First-principles data

| Crystal | Symmetry | Method | Volume per atom [Å³/atom] | observed |
|---|---|---|---|---|
| MgNi4Zn | F-43m, No. 216 | DFT-r2SCAN | 12.2 | - |
| SmFeAl4 | P2_1/m, No. 11 | DFT-r2SCAN | 17.8 | - |
| Sc4Ru7Ge6 | Im-3m, No. 229 | DFT (LDA) | 15.0 | - |
| Sc2RuAl | Fm-3m | DFT-PBEsol | 17.3 | - |
| CrPd9Sn2 | P4/mmm | DFT-r2SCAN | 15.6 | - |
| KBaScWO6 | F-43m | DFT-r2SCAN | 13.3 | - |
| CsNaPdSe2 | Imm2, No. 44 | DFT (LDA) | 27.1 | - |
| SrAgAs | I4_1md, No. 109 | r²SCAN+rVV10 | 25.1 | SrAgAs (P63/mmc): volume 24.55 Å³/atom (diffraction) |
| K2Na4BiSb | P-6m2 | r²SCAN+rVV10 | 34.7 | - |
| orthorhombic rhenium hexafluoride | - | r²SCAN+rVV10 | 13.3 | - |
| Rb2AuCl | P4/mmm, No. 123 | WC | 31.1 | - |
| YCuMnGe2 | I-4m2 | DFT-r2SCAN | 17.4 | - |